Simulation summary

tetragonal Y3Au2Ga (P4/mmm)
functional: r2SCAN meta-GGA
optical reflectivity R at 450 nm: 46 %
optical reflectivity R at 550 nm: 53 %
optical reflectivity R at 633 nm: 56 %
optical reflectivity R at 650 nm: 56 %

orthorhombic AgAlO2, Mg at the Al position
functional: r2SCAN with HSE06 band edges
remark: further charges may be stable
no-phonon line energy for electron trapping by the defect in charge state 0: 1.09 eV
lattice relaxation energy for electron capture by the 0 charge state: 0.96 eV
average phonon energy for electron capture in charge state 0: 50 meV
classical activation energy for non-radiative electron capture by a centre of charge 0: 0.00 eV

cubic CdO2 (Pa-3), neutral Cd-site vacancy, Cd-rich environment, 24 atoms per supercell
functional: PET-OMat-S+D3(BJ) (machine-learned potential)
formation enthalpy: 3.67 eV

wakefieldite (YVO4)
functional: MACE-MPA-0 (machine-learned potential)
volume per atom: 13.9 Å^3/atom
measured: volume 13.28 Å³/atom (diffraction)

rhombohedral La12ZrCo7 (R-3)
functional: r2SCAN meta-GGA
ΔEf: 0.03 eV per atom

monoclinic AgNb(PO4)2 (C2/m), electrons
functional: HSE06 with spin–orbit coupling
maximum power factor per unit relaxation time (PF/τ) at room temperature: 12 ×10¹⁰ W/(m K² s)
maximum power factor per unit relaxation time (PF/τ) at 600 K: 25 ×10¹⁰ W/(m K² s)
maximum power factor per unit relaxation time (PF/τ) at 900 K: 31 ×10¹⁰ W/(m K² s)

Sr2LuIrO6 (P21/c)
functional: r2SCAN meta-GGA
stiffness coefficient c44: 62.2 GPa
stiffness coefficient c55: 57.3 GPa
stiffness coefficient c66: 85.9 GPa
stiffness coefficient c15: -4.6 GPa
stiffness coefficient c25: -2.4 GPa
stiffness coefficient c35: 5.6 GPa

orthorhombic NaCrTiO4 (Imma)
functional: HSE06 hybrid DFT
max. abs. magnetic moment per Cr atom (within atomic spheres): 2.50 μ_B

c-In2O3
functional: r2SCAN meta-GGA
rate of change of the top mode's frequency with pressure: 5.5 cm-1/GPa
mode Grüneisen parameter γ(ω_max): 1.49
minimum mode Grüneisen parameter for frequencies at or above 50 cm-1: -0.6
bulk modulus of elasticity: 169 GPa
measured: bulk modulus 178.9 GPa (cubic)

monoclinic PbCd2Br6 (C2/m)
functional: r2SCAN+rVV10 shifted to the HSE06 gap
refractive index at 589 nm in a direction 33° from the a axis: 2.10
refractive index along the b axis at 589 nm: 2.15
n (λ = 589 nm, E at 42° to c): 2.19

monoclinic K2Y4Cu4Se9 (C2/m), 300 K
functional: r2SCAN meta-GGA
50% quantile of the κL-weighted phonon frequency distribution for a 100 nm grain size: 42 1/cm
90% quantile of the κL-weighted phonon frequency distribution for a 100 nm grain size: 117 1/cm

SrNbO2N (Ima2)
functional: r2SCAN with spin–orbit coupling
remark: The undoped crystal's own electrons and holes change the coefficient by 10 μV/K or more up to 10¹⁹ per cm³ at 900 K, and the second set's often at heavier doping and lower temperature too. Those values hang on the gap, and on giving electrons and holes the same relaxation time. r2SCAN usually makes a gap too narrow. HSE06 gives these bands a gap of 1.37 eV
relaxation-time-normalized electrical conductivity of the undoped crystal parallel to the a axis at 600 K: 0.0073 ×10¹⁸ per Ω m s
relaxation-time-normalized electrical conductivity of the undoped crystal parallel to the a axis at 900 K: 0.20 ×10¹⁸ per Ω m s
undoped conductivity σ along lattice vector b divided by scattering time τ at 600 K: 0.0025 ×10¹⁸ per Ω m s
undoped conductivity σ along lattice vector b divided by scattering time τ at 900 K: 0.069 ×10¹⁸ per Ω m s
c-axis electrical conductivity per relaxation time σ/τ of the undoped material at 600 K: 0.00010 ×10¹⁸ per Ω m s
c-axis electrical conductivity per relaxation time σ/τ of the undoped material at 900 K: 0.0043 ×10¹⁸ per Ω m s